Within HSE06, C2ILi3 (space group R3m) is found to have a calculated bandgap energy of 3.52 eV.
AgSe2Tm (space group P2_12_12_1) was studied in HSE06 (remark: 4f levels left out), where its calculated bandgap energy equals 2.05 eV.
MgNa2O6Rh2 (space group C2/m) was studied in HSE06, where its calculated bandgap energy equals 0.92 eV.
2H-tantalum disulfide (+3% uniaxial strain along [1-100]) was studied in HSE06+D3(BJ), where its calculated bandgap energy equals 0.00 eV.
As measured, SiSe2 (phase not stated) has a band gap of 2.4 eV. Within GW (G₀W₀@r2SCAN), orthorhombic silicon diselenide is found to have a calculated bandgap energy of 3.49 eV.
When Ba2BiO6Ta (R-3) is measured, the band gap is 3.2 eV (film, 40 nm, optical absorption). rhombohedral double perovskite Ba2BiO6Ta was studied in HSE06, where its calculated bandgap energy equals 3.62 eV.
Within LDA, FeN2Sr (space group Cmce) is found to have a calculated bandgap energy of 0.00 eV.
Ba2Sr2As2O (space group I4/mmm) was studied in r2SCAN+rVV10, where its calculated bandgap energy equals 0.88 eV.
Within HSE06, C12H7Br2N (space group P2_1) is found to have a calculated bandgap energy of 3.61 eV.
Within r²SCAN, LiAsO3 (space group R3c) is found to have a calculated bandgap energy of 2.34 eV.
As2Cl9Cs3 (space group Pnma) was studied in HSE06, where its calculated bandgap energy equals 3.25 eV.
C18H16F4N2 (space group P-1) was studied in HSE06, where its calculated bandgap energy equals 4.18 eV.